Simulation summary

Formula  Space group  Case  Method  Result  expt.
Si4GeC3  P-43m  -  PET-OMAD-S (machine-learned potential)  compression modulus 159 GPa  -
Zr8Mo4O15(O2)(PO4)8  P1, no. 1  -  r2SCAN+U  average volume per atom 16.4 Å³ per atom  -
CsSrSbSe4  P21  -  r2SCAN+rVV10  ρ_calc 4.48 g cm⁻³; decomposition energy ΔEd (compound minus competing phases) 16 meV/atom; energy of cohesion 3.49 eV atom⁻¹  -
Sc2PtAu  Fm-3m, no. 225  -  DFT-r2SCAN  spectral width of the hyperbolic region 0.00 eV; C* value in CIELAB colour space 31; lightness in CIE L*a*b* colour space 68; a* (+ red, − green) 14; colour coordinate b* 28; minimum plasma energy over polarizations 6.17 eV  -
GaAlN2  R-3m  +1.6% uniaxial strain along [0001], other dimensions held  DFT-PBE  strain energy 3.858 meV/atom; uniaxial stress (tension positive) 8.696 GPa  -
A15 trivanadium silicide  Pm-3n, no. 223  at 9 GPa  PET-OMat-S (machine-learned potential)  average volume per atom 12.4 Å³ per atom  V3Si (Pm-3n) at ambient pressure: volume = 13.03 Å³/atom (diffraction)
Cu4I3Br  P-43m, no. 215  -  DFT-PBEsol  compression modulus 50 GPa  -
ZrNbN  P3m1, no. 156  using the ZrWN cell parameters  DFT-PBEsol  electronic density of states near the Fermi level (within about 0.2 eV) 0.405 states/eV per atom; average Fermi velocity 3.467 10⁵ m/s; ħω_p (directional average) 3.089 eV; ωp (basal plane) 2.930 eV; Drude ħω_p (c-axis component) 3.384 eV; ρ × λ (directional average) 22.27 10⁻¹⁶ Ω m²  -